Computed values

zinc-blende CdTe (F-43m) by PBE (remark: doubtful) => one-third of the trace of the high-frequency dielectric tensor 9.639 [expt.: electronic permittivity = 7.21]
HfO2 (P42/nmc), -1% uniaxial strain along [001] by PBEsol => one-third of the trace of the high-frequency dielectric tensor 5.154 [expt.: unstrained HfO2 (phase not stated): electronic permittivity = 4 (from refractive index squared)]
B1 Ga1 P2 (P3m1) by PBEsol (remark: doubtful) => one-third of the trace of the high-frequency dielectric tensor 10.51, mean long-wavelength refractive index 3.241
Cl3 F1 K4 (Pm$\bar{3}$m) by PBEsol => one-third of the trace of the high-frequency dielectric tensor 2.289, mean long-wavelength refractive index 1.513, optical anisotropy Δn (n$_e$ − n$_o$) 0.000
Li2CAs2 (I4/mmm) by PBEsol (remark: doubtful) => one-third of the trace of the high-frequency dielectric tensor 12.55, mean long-wavelength refractive index 3.543
Li2TaNbO6 (R-3) by PBEsol => one-third of the trace of the high-frequency dielectric tensor 5.906, mean long-wavelength refractive index 2.430, optical anisotropy Δn (n$_e$ − n$_o$) 0.110
Cl4 Cs3 K1 (Pm$\bar{3}$m) by PBEsol => one-third of the trace of the high-frequency dielectric tensor 2.465, mean long-wavelength refractive index 1.570, optical anisotropy Δn (n$_e$ − n$_o$) 0.000
altaite (PbTe), +1.5% (001) biaxial strain, out-of-plane dimension fixed by PBEsol (remark: doubtful) => one-third of the trace of the high-frequency dielectric tensor 28.84, mean long-wavelength refractive index 5.370 [expt.: unstrained PbTe (Fm-3m): electronic permittivity = 33 (approximate value), refractive index = 5.5 (infrared, over 3.5-40 um)]
Ba2 I1 P1 (R$\bar{3}$m) by PBEsol (remark: doubtful) => one-third of the trace of the high-frequency dielectric tensor 6.144, directionally averaged lattice thermal conductivity κ$_L$ at 300 K 1.612 W/m·K, phonon thermal conductivity κ$_{ph}$ in the plane normal to c at 300 K 1.831 W/m·K, c-axis lattice thermal conductivity at 300 K 1.175 W/m·K, directionally averaged lattice thermal conductivity at 300 K without isotope scattering 1.615 W/m·K, mean long-wavelength refractive index 2.479
Sr2ZrTiO6 (P4mm) by PBEsol => one-third of the trace of the high-frequency dielectric tensor 5.026, mean long-wavelength refractive index 2.242, optical anisotropy Δn (n$_e$ − n$_o$) -0.083
marcasite-type OsP2 (Pnnm) by PBEsol (remark: doubtful) => one-third of the trace of the high-frequency dielectric tensor 17.98, mean long-wavelength refractive index 4.240
B1 Ga1 P1 Sb1 (P3m1) by PBEsol (remark: doubtful) => one-third of the trace of the high-frequency dielectric tensor 11.45, directionally averaged lattice thermal conductivity κ$_L$ at 300 K 67.22 W/m·K, phonon thermal conductivity κ$_{ph}$ in the plane normal to c at 300 K 73.39 W/m·K, c-axis lattice thermal conductivity at 300 K 54.90 W/m·K, directionally averaged lattice thermal conductivity at 300 K without isotope scattering 70.99 W/m·K, mean long-wavelength refractive index 3.384
SrTiO3 (R3m) by PBEsol => one-third of the trace of the high-frequency dielectric tensor 6.238, mean long-wavelength refractive index 2.498, optical anisotropy Δn (n$_e$ − n$_o$) -0.018 [expt.: SrTiO3 (Pm-3m): refractive index = 2.2907 (at 1400 nm); SrTiO3 (cubic perovskite, Pm-3m): electronic permittivity = 5.1 (single crystal, ellipsometry); SrTiO3 (phase not stated): size of the birefringence = 0.001 (single crystal, 99% 18O-substituted, ferroelectric, approximate low-temperature maximum, zero field, rotating analyzer)]
H3 I1 K4 (Pm$\bar{3}$m) by PBEsol => one-third of the trace of the high-frequency dielectric tensor 2.847, mean long-wavelength refractive index 1.687, optical anisotropy Δn (n$_e$ − n$_o$) 0.000
Ba3 Cd1 F8 (Pm$\bar{3}$m) by LDA => one-third of the trace of the high-frequency dielectric tensor 2.580, mean long-wavelength refractive index 1.606, optical anisotropy Δn (n$_e$ − n$_o$) 0.000
Hf1 O6 Pb2 Ti1 (Pmm2) by PBEsol => one-third of the trace of the high-frequency dielectric tensor 6.581, mean long-wavelength refractive index 2.565